Computed values

Q: What does HSE06 give for pyrite-type MgSe2 in Pa-3?
A: The optical permittivity ε_opt is 6.15, the refractive index is 2.48, the optical birefringence is 0.000, the sub-bandgap reflectance is 0.181 and the electronic dipole polarizability is 10.2 Å³ per formula unit.

Task: estimate the HSE06 result for a F_S center in Mg5 S4 Se1 in I4/mmm (site 4e at 0 0 0.1).
Answer: (+/0) donor level above the valence band 3.36 eV, (+/0) donor level below the conduction band 0.16 eV, (0/-) acceptor level above the valence band 3.42 eV and (0/-) acceptor level below the conduction band 0.10 eV

Q: What does r2SCAN+rVV10 with HSE06 band edges give for AgInP2Se6 in P-31c?
A: The Fermi-level limit for hole doping measured upward from the top of the valence band is -0.10 eV and the n-type Fermi-level limit below the conduction band edge is 0.25 eV.

Q: What does r2SCAN give for Pb3 S2 Se1 in I4/mmm?
A: The mass density is 7.66 g/cm³, the E_hull (compound itself excluded from the hull) is 9 meV/atom and the cohesion energy is 3.48 eV per atom.

Q: What does HSE06 give for vacancy-ordered double perovskite Cs₂TiBr₆?
A: The calculated energy band gap is 2.85 eV.
When it is measured, the optical gap is 1.9 eV (powder, diffuse reflectance).

Task: estimate the r2SCAN with spin–orbit coupling result for K3 Nb1 O2 S2 in Fmm2.
Answer: valence-band spin-splitting energy 0.00 meV and conduction-electron spin splitting 0.00 meV

Task: estimate the r2SCAN result for Ta2RuPt6 in C2/m.
Answer: volume-normalized absorption cross section of a small nanosphere in water (400–700 nm) 9.2 μm²/μm³ and volume-normalized absorption cross section of a small nanosphere in water (700–1350 nm) 3.4 μm²/μm³

Task: estimate the HSE06 result for Ag2 Br9 Cr1 Rb3 in P3̄m1.
Answer: calculated energy gap for one spin direction 1.60 eV